Calculated properties

OFR2 predicts that Pd3PtTe4Se4 (#8) has a DOS within ~0.4 eV of EF of 0.421 states/eV per atom.
HSE06 + SOC predicts that electrons in SbO(PO4) (C2/c) has a Seebeck coefficient (1e+18 cm⁻³ doping, 300 K) of -430 μV/K, a Seebeck coefficient (1e+19 cm⁻³ doping, 300 K) of -237 μV/K, a Seebeck coefficient (1e+20 cm⁻³ doping, 300 K) of -83 μV/K and a Seebeck coefficient (1e+21 cm⁻³ doping, 300 K) of -21 μV/K.
PET-MAD-S 1.6 (machine-learned potential) predicts that In4LaCa (#44) has a wavenumber of the lowest-lying optical phonon at the Brillouin zone centre (negative if imaginary) of 57.52 1/cm.
HSE gives Al4Ir5Hf (#123) (under uniaxial strain of +0.75% in the [001] direction) a DOS within ~0.2 eV of EF of 0.121 states/eV per atom.
GGA-PBEsol gives a neutral B self-interstitial (B_i) in Al2B4N5As (#146) (48-atom supercell, elemental reference states) a ΔEf of 2.2 eV.
MACE-MPA-0 (machine-learned potential) gives In5Ni4 (#139) a ΔEf of 0.2 eV per atom.
r2SCAN+rVV10 predicts that ZrInBa2Se5 (#36) has a mean Bader effective charge QB of Ba of 1.44 e, a mean Bader effective charge QB of In of 1.07 e, a mean Bader effective charge QB of Zr of 1.81 e and a mean Bader effective charge QB of Se of -1.15 e.
r²SCAN predicts that alpha-Al2O3 (#167) has an elastic stiffness coefficient c33 of 504 GPa, an elastic stiffness coefficient c44 of 150 GPa and an elastic stiffness coefficient c66 of 168 GPa. As measured, it has a C33 of 502 GPa (corundum, single crystal, adiabatic), a C44 of 147 GPa (corundum, single crystal, adiabatic) and a C66 of 167 GPa (trigonal, single crystal).
r2SCAN+rVV10, for the best-conducting or the mean polarisation gives Ge3Te2Cl6 (#147) (wavelength: 555, thickness: 200) a lowest plasmon resonance energy (max-conductivity or avg. polarization) of 1.20 eV.
HSE06+D3 gives CdPo (#216) a theoretical VBM–CBM gap of 0.3 eV.
GGA-PBEsol gives Ag5Fe4 (#139) (keeping the Fe4Pt5 lattice) a wavenumber of the lowest-lying optical phonon at the Brillouin zone centre (negative if imaginary) of 85.72 1/cm.
GW (G₀W₀@PBE) predicts that β-InSe has a theoretical VBM–CBM gap of 1.1 eV. When InSe (P63/mmc) is measured, the band gap is 1.34 eV (as the energy of the lowest free exciton, at 17 K, by optical absorption, on a single crystal).
r2SCAN+rVV10 gives Y4RuCl4 (C2/c) a shortest Y–Cl bond length of 2.82 Å and a shortest Y–Ru bond length of 2.86 Å.
r2SCAN+DMFT at 600 K predicts that Sr4Mo4O11 (P4/mmm) has a relative DMFT spectral weight of the magnetic ions at the poorer gap edge (taken as 0 for no gap or a gap set by a wide band) of 0.00 %.
r2SCAN+rVV10 predicts that PuSbTe (#129) has a dNN(Sb–Sb) of 3.06 Å and a shortest Pu–Te bond length of 3.16 Å.
r2SCAN+rVV10 predicts that SnInBiBr6 (#163) has an energy separation between the two highest valence bands of 0.77 eV.
r²SCAN gives Ga2ZnRuLa (#123) a ρλ product along the least favorable axis of 20.7 ×10⁻¹⁶ Ω m².
r2SCAN shifted to the HSE06 gap gives NpRh2Na2S6 (#12) a static refractive index n(0) of 2.72, a high-frequency dielectric constant of 7.40, an index of refraction at 589 nm of 3.03, a long-wavelength Δn of 0.403, a Δn at 589 nm of 0.578 and a threshold energy for direct absorption of 1 per micrometer of 2.38 eV.
DFT (HSE06) gives VMg5O6 (#12) (start: HSE06) an energy gap Eg of the HSE06 starting point for one-shot GW of 3.25 eV.
r2SCAN+rVV10 gives C14H18N4O4S2 (#2) an elastic constant C45 of -2.0 GPa, an elastic constant C46 of -2.2 GPa and an elastic constant C56 of -0.8 GPa.
HSE predicts that LaPtSb (F-43m) has a theoretical VBM–CBM gap of 0.8 eV.
r²SCAN predicts that IrRuCaGe2 (#119) has an electric field gradient (EFG) Vzz at calcium nuclei of -2.99 ×10²¹ V/m², a (Vxx − Vyy)/Vzz at the Ca site of 0.00, an unsigned quadrupole coupling constant (QCC) of Ca of 2.95 MHz, a Ca NQR frequency ν_NQR (highest line) of 0.633 MHz and a (Vxx − Vyy)/Vzz at the Ru site of 0.00.
r2SCAN+rVV10 gives BaCoZnP (P4/nmm) an interband ε2 at 0.5 eV of 39, an interband ε2 at 0.75 eV of 39, an interband ε2 at 1 eV of 30, an interband ε2 at 1.25 eV of 21, an interband ε2 at 1.5 eV of 14 and an interband ε2 at 2 eV of 8.3.
r²SCAN predicts that Ga12Pt7La2 (#174) has a shear modulus G of 41.3 GPa, an elastic modulus of 112 GPa, a Poisson ratio of 0.35, a density of 11.3 g/cm^3, a bulk modulus of elasticity of 125 GPa and a Ranganathan–Ostoja-Starzewski anisotropy index of 0.10.